Computed values

When α-tantalum oxide phosphate is calculated with r2SCAN, the ρ is 5.84 g/cm³, the E_compound − E_competing phases is 20 meV/atom and the cohesive energy (E_coh) is 6.44 eV/atom.

We ran r2SCAN+rVV10 on Ti₃W₂O₁₁Cl₂ [P1] and found that its cell volume per atom is 14.2 Å3/atom.

We ran PET-OMAD-S (machine-learned potential) on VTa₃N₄ [P-6m2] and found that its bulk elastic modulus is 315 GPa.

We ran HSE06 on HgZn₂F₆ [C2/m] and found that its cell volume per atom is 14.0 Å3/atom.

When wurtzite boron monophosphide [P6₃mc] ((11-20) in-plane biaxial strain of +1.6%) is calculated with LDA, the mh* (harmonic average over directions) is 0.364 m0.

We ran PET-OMAD-S (machine-learned potential) on rock-salt RbH [Fm-3m] and found that its modulus of rigidity (Hill average) is 9.06 GPa, its polycrystalline Young's modulus (Hill) is 22.69 GPa, its single-crystal elastic constant C11 is 30.85 GPa, its single-crystal elastic constant C12 is 7.51 GPa, its single-crystal elastic constant C44 is 7.63 GPa and its Voigt-Reuss-Hill Poisson ratio ν_VRH is 0.253.

In the lab, ScN (Fm-3m) shows a volume of 11.46 Å³/atom (diffraction). When rock salt scandium mononitride is calculated with PBEsol, the cell volume per atom is 11.2 Å3/atom.

We ran r2SCANh on Cs₂NbSF₅ [I4mm] and found that its cell volume per atom is 24.4 Å3/atom.

We ran r2SCAN+U on Co2Nb4O13 [P-1] and found that its computed minimum direct band gap is 1.69 eV.

When SnGeI₄F₄ [Cmmm] is calculated with r2SCAN+rVV10, the formation energy per atom is -1.40 eV/atom.

When Sc₂CuSi₂ [P4/mbm] is calculated with r2SCAN, the magnetization M is 0.00 Bohr magnetons per atom.

Experimentally, Hf (hcp, P63/mmc) at ambient pressure has a resistivity of 33.7 μΩ cm (298 K, commercially pure, 0.2-3% Zr). We ran PBEsol on hcp hafnium metal [P6₃/mmc] (4 GPa) and found that its electron-phonon resistivity at 300 K is 28.7 μΩ cm.

When sodium indate (NaInO₂) [R-3m] (ε = +1% along [0001], all other strain components zero) is calculated with LDA, the strain-induced change in total energy is 0.594 meV/atom and the uniaxial tensile stress (negative in compression) is 1.574 GPa.

When a sheet of IrAsI [P3m1] (3 layers) is calculated with optB88-vdW, the cleavage energy Ecl is 0.59 J/m^2.

We ran r2SCAN+rVV10 on Ca₂CoTeO₆ [P2₁/c] and found that its cell volume per atom is 11.6 Å3/atom.

In experiments on Bi2Se3 (R-3m), the density is 7.7 g/cm³ (293 K) and the cohesive energy is 2.62 eV per atom (heats of formation). We ran r2SCAN+rVV10 on orthorhombic bismuth triselenide [Pnma] and found that its ρ is 7.40 g/cm³, its E_compound − E_competing phases is 77 meV/atom and its cohesive energy (E_coh) is 3.00 eV/atom.

As measured, unstrained BAs (F-43m) has a thermal conductivity of 1200 W/(m K) (300 K) and a thermal conductivity of 2400 W/(m K) (295 K, nanosecond TDTR with no transducer). As measured, unstrained BAs (zincblende, F-43m) has a thermal conductivity of 1180 W/(m K) (single crystal, 298 K, isotopically pure 11B, highest of many spots, time-domain thermoreflectance). We ran PET-OMat-S+D3(BJ) (machine-learned potential) on cubic boron monoarsenide ((001) in-plane biaxial strain of -3%) and found that its lattice thermal conductivity at 300 K, averaged over x, y and z is 1086 W m⁻¹ K⁻¹, its κL perpendicular to c at 300 K is 1075 W m⁻¹ K⁻¹, its c-axis lattice thermal conductivity at 300 K is 1106 W m⁻¹ K⁻¹ and its isotropic average of the lattice thermal conductivity tensor at 300 K in the absence of isotopic disorder is 1211 W m⁻¹ K⁻¹.

When SnSi₃ [R3m] is calculated with RPBE (remark: without LO-TO splitting), the maximum zone-center phonon frequency (no LO-TO splitting) is 460 cm-1.

We ran r2SCAN on spinel MgAl₂Se₄ and found that its optical dielectric constant is 6.06.

When 2H-carborundum (3 GPa) is calculated with Vashishta (force field), the lowest zone-center optical phonon frequency (negative if imaginary) is 262.6 cm-1.

We ran r2SCAN on Co₉Pt [Amm2] and found that its ρ is 10.75 g/cm³, its cohesive energy (E_coh) is 4.83 eV/atom and its DOS at EF is 0.74 per eV per atom.

We ran PBE on Na₄WO₅ [P-1] and found that its formation energy per atom is -1.98 eV/atom.

We ran PBEsol on Au₃TaTe₄ [P-43m] (remark: without LO-TO splitting) and found that its maximum zone-center phonon frequency (no LO-TO splitting) is 190 cm-1.

We ran PET-OMAD, quasi-harmonic to first order (on a structure that the potential relaxed and DFT didn't) on Hf₂O [P-3m1] and found that its average linear thermal expansion coefficient at 300 K (machine-learning potential) is 9.8 ppm/K, its Grüneisen parameter γ at 300 K (MLIP) is 1.93, its lattice thermal expansion coefficient (1/a)(da/dT) at 300 K with an ML potential is 5.7 ppm/K, its b-axis CTE at 300 K (ML potential) is 5.7 ppm/K and its thermal expansion coefficient along the c axis at 300 K from a machine-learned potential is 17.9 ppm/K.

We ran PBEsol on CuMo₃Te₄ [P-1] (compare: mixture) and found that its PBEsol equilibrium volume is 22.38 Å3/atom and its PBEsol formation enthalpy ΔHf at 0 K is -0.161 eV/atom.

We ran HSE06@PBE on BaMg₂Bi₂ [P-3m1] and found that its computed E_gap is 1.00 eV.

We ran PBEsol on B₂AsSb [P-4m2] ((001) in-plane biaxial strain of +3.6%) and found that its lowest zone-center optical phonon frequency (negative if imaginary) is 154.3 cm-1.

When caesium peroxide (CsO) [P6₃/mmc] is calculated with HSE06@PBE, the computed lowest direct bandgap is 3.940 eV.

We ran r2SCAN+U+rVV10 on CsTi2ICl4 [C2/m] and found that its formation energy per atom is -1.80 eV/atom.

We ran PBE on W₅Mo₃ [R32] and found that its density of states within about 0.2 eV of the Fermi energy is 0.466 states/eV per atom.

When TaOsIrSi [C2/m] is calculated with r2SCAN, the ρ is 16.72 g/cm³, the E_compound − E_competing phases is 84 meV/atom, the cohesive energy (E_coh) is 7.54 eV/atom and the DOS at EF is 0.36 per eV per atom.

We ran rev-vdW-DF2 on AlBN₂ [Cm] and found that its cell volume per atom is 9.1 Å3/atom.